First-principles data

Crystal, Symmetry, Case, Functional, Remark, Result, measured
PtZr₆Cl₁₅, "Im3̄m, cubic", -, r²SCAN, -, TMF 24 K; paramagnetic Curie temperature θp 24 K; magnon bandwidth 170 meV, -
moganite (SiO2), C2/c, "O vacancy, site 8f at 0.21 0.43 0.69, in the growth that favours it most", r2SCAN with HSE06 band edges, further charges may be stable, ΔHf (EF = E_VBM + Eg/2) 1.14 eV, -
Ba₂SrPd₂, "P4/mbm, tetragonal", -, r²SCAN, -, second-order elastic constant C11 44.7 GPa; second-order elastic constant C12 21.5 GPa; second-order elastic constant C13 22.8 GPa; second-order elastic constant C33 45.3 GPa; second-order elastic constant C44 19.4 GPa; second-order elastic constant C66 17.0 GPa, -
Ca2B2O5, P21/c, "neutral O vacancy, site 4e at 0.47 0.55 0.6, O-rich", r²SCAN, -, formation enthalpy 5.94 eV, -
NbGa, Cmcm, -, r²SCAN, -, average net Bader charge per Nb atom 0.83 e; average net Bader charge per Ga atom -0.83 e, -
NiAs-type PtSn, -, -, HSE06, -, heat of formation -0.69 eV/atom, "formation enthalpy = -117.2 kJ/mol (298 K, direct calorimetry)"
VO2(B), C2/m, (110) surface, r²SCAN, -, surface energy per unit area 0.76 J/m^2, -
NiAs-type niobium(II) sulfide, -, P = 2.5 GPa, HSE06, -, computed band gap Eg 0.00 eV, -
La₄SiBiN, "Cmcm, orthorhombic", -, r2SCAN+rVV10, -, computed E_gap with SO coupling 0.00 eV, -
CuInCr4Te8, F-43m, -, r2SCAN+rVV10, -, principal EFG component Vzz at the Cu site 0.00 ×10²¹ V/m²; principal EFG component Vzz at the In site 0.00 ×10²¹ V/m²; principal EFG component Vzz at the Cr site -1.26 ×10²¹ V/m²; quadrupole asymmetry parameter for chromium 0.00; Cr quadrupolar coupling constant CQ (absolute value) 4.57 MHz; Cr NQR frequency ν_NQR (highest line) 2.28 MHz, -
ScGeSe₃, "Cmc2₁, orthorhombic", -, r2SCAN + SOC, "The undoped crystal's own electrons and holes change the coefficient by 10 μV/K or more up to 10²¹ per cm³ at 300 K, up to 10²¹ at 600 K and up to 10²¹ at 900 K, and the second set's often at heavier doping and lower temperature too. Those values, of which some even have their sign reversed, hang on the overlap, and on giving electrons and holes the same relaxation time. r2SCAN can close a real gap. HSE06 gives these bands no gap", "Sc (undoped, 300 K) -1 μV K⁻¹; Sc (undoped, 600 K) -2 μV K⁻¹; Sc (undoped, 900 K) -4 μV K⁻¹", -
Rb₂PbNiBr₆, "Fm3̄m, cubic", -, r2SCAN+U+rVV10, -, energy above the convex hull 58 meV per atom; ρ_calc 4.64 g/cm3; E_form (SOC) -1.249 eV/atom, -
"cubic BP (111)A/hexagonal ZnO (0001)B interface, fit 2", -, -, r2SCAN+rVV10 with HSE06 band edges, -, valence band offset of BP with respect to ZnO 2.30 eV; conduction band offset of BP with respect to ZnO 1.73 eV, -
Ba₄Ta₂WO₁₂, "R3m, rhombohedral", at 600 kelvin, r²SCAN, -, force from third-order IFCs as % of that from second-order IFCs at classical thermal displacements 22; 4ph percentage of the scattering rate of heat-carrying modes 14; wave-like tunneling share of κL in percent 38, -
C₁₃H₁₄Cl₂N₂Pb, "P2₁/m, monoclinic", -, r2SCAN + SOC, -, spin splitting of the valence band 0.00 meV; valence-band linear Rashba/Dresselhaus spin-splitting coefficient 0.00 eV Å; conduction-band spin splitting 0.00 meV; spin-splitting strength α in the conduction band 0.00 eV Å, -
CaMn2F6, Immm, "double counting: following, bands: r2scan, kelvin: 600", r2SCAN+DMFT at 600 K, -, magnetic-ion contribution to the states at the poorer edge of the DMFT gap (0 if there is no gap or a wide band sets it) 0.00 %, -